When NaBr (Fm-3m, Z = 4) is measured, the volume of the conventional unit cell is 211.9 Å³. Researchers measured FeO (wustite, Fm-3m, 8 atoms per cell) and found that its volume of the conventional unit cell is 79.12 Å³. Researchers measured Ti3SnC2 (312 MAX phase, P63/mmc, Z = 2) and found that its volume of the conventional unit cell is 159.2 Å³. When NaPH2O4 (P21/c, Z = 8, diffraction) is measured, the volume of the conventional unit cell is 736.5 Å³. Researchers measured Ba2SrUO6 (cubic ordered perovskite, Fm-3m, 40 atoms per cell, cubic or slightly distorted cubic) and found that its volume of the conventional unit cell is 690.8 Å³. Researchers measured Co2TaAl (Fm-3m, Z = 4, 298 K) and found that its volume of the conventional unit cell is 208.5 Å³. Researchers measured NdClO (P4/nmm, 6 atoms per cell, 295 K, powder X-ray diffraction) and found that its volume of the conventional unit cell is 109.7 Å³. When Ag3SI (β, Pm-3m, 5 atoms per cell, single crystal, 295 K, X-ray diffraction) is measured, the volume of the conventional unit cell is 117.4 Å³.